Simulation summary

At the r2SCAN+rVV10 level, a (10-1) slab of SnC<sub>2</sub>O<sub>4</sub> (C2/c) (terminated by O over O and C) shows a surface relaxation Δz of the outer O atoms (relative to the slab center, outward positive) of -0.04 Å.

At the r²SCAN level, Ni<sub>2</sub>H (Pnnm) shows a spectral width of the hyperbolic region of 0.00 eV, a C* value in CIELAB colour space of 4, a L* value of 82, a colour coordinate a* of -1, a b* (yellowness/blueness) of 3 and a smallest eigenvalue of the plasma frequency tensor of 4.93 eV.

According to r²SCAN, ScRe<sub>2</sub>O<sub>6</sub> (P2<sub>1</sub>/c) has an intraband plasma frequency of 2.19 eV, a v<sub>F</sub>,rms of 2.47 ×10⁵ m/s, a product of resistivity and mean free path of 27.4 ×10⁻¹⁶ Ω m², a minimum plasma frequency of 0.65 eV, a largest intraband plasma frequency of 2.66 eV and a resistivity × MFP along the best axis of 18.0 ×10⁻¹⁶ Ω m².

At the r2SCAN+rVV10 level, TiSi (210) on top of Ta<sub>2</sub>Se (001) shows an interfacial work of separation of 0.71 J m⁻², a d<sub>min</sub> (film–substrate) of 2.79 Å and a junction contact potential of 0.71 eV.

At the r²SCAN level, VCo<sub>4</sub>Al<sub>5</sub> (P4/mmm) shows a K<sub>0</sub> of 155 GPa.

According to LDA, IrRu5 (Cmmm) has a D(E) averaged from about 0.2 eV below to about 0.2 eV above E<sub>F</sub> of 1.002 states/eV per atom.

According to r²SCAN, LaCu<sub>2</sub>GeSi (I4mm) has a reflectance at 450 nm of 47 %, a reflectance at 550 nm of 46 %, a reflectance at 633 nm of 48 % and a reflectance at 650 nm of 49 %.

According to r²SCAN, BaZn<sub>3</sub> (Cmcm) has a nearest-neighbour Zn–Zn distance of 2.49 Å and a first-neighbor distance r(Ba–Zn) of 3.32 Å.

According to r²SCAN, Ca<sub>3</sub>AgO<sub>4</sub> (Pm-3m) has a single-crystal elastic constant C11 of 228 GPa, a single-crystal elastic constant C12 of 69.3 GPa and a single-crystal elastic constant C44 of 63.7 GPa.

According to HSE06, CsLaSiO<sub>4</sub> (Pnma) has a computed minimum direct band gap of 6.41 eV and a computed fundamental gap including spin–orbit effects of 6.41 eV.

According to r²SCAN, mertieite-II (Pd<sub>8</sub>Sb<sub>3</sub>) has a density of states at the Fermi energy of 0.35 per eV per atom.

According to r²SCAN, ErYCu<sub>2</sub>O<sub>4</sub> (P-3m1) (remark: 4f levels left out) has a computed minimum direct band gap of 3.03 eV.

According to r2SCAN with HSE06 band edges, germanium on the copper site in stannite Cu<sub>2</sub>HgGeS<sub>4</sub> (I-42m) (remark: further charges may be stable) has an unpaired electron number in the q = +3 state of 0.00, an unpaired electron number in the q = +2 state of 1 and an unpaired electron number in the q = +1 state of 0.00.

According to r²SCAN, Ca<sub>2</sub>Ni<sub>4</sub>Ge<sub>3</sub>Sb (P-4m2) has an interband contribution to ε<sub>2</sub> at 3 eV of 8.3 and an interband contribution to ε<sub>2</sub> at 5 eV of 8.5.

Experimentally, Ag2Zr(SeO3)2F2 (Cmce) has a band gap of 3.12 eV (powder, 295 K, diffuse reflectance). At the HSE06 level, Ag<sub>2</sub>Zr(SeO<sub>3</sub>)<sub>2</sub>F<sub>2</sub> (Cmce) shows a computed minimum direct band gap of 4.05 eV, a computed fundamental gap including spin–orbit effects of 4.01 eV, a ρ of 5.24 g cm⁻³ and an energy above the lowest-energy combination of other phases of -11 meV per atom.

At the r2SCAN and PBEsol+U level, MnSc<sub>2</sub>Se<sub>4</sub> (Fd-3m) shows an ε(0) of 16.3.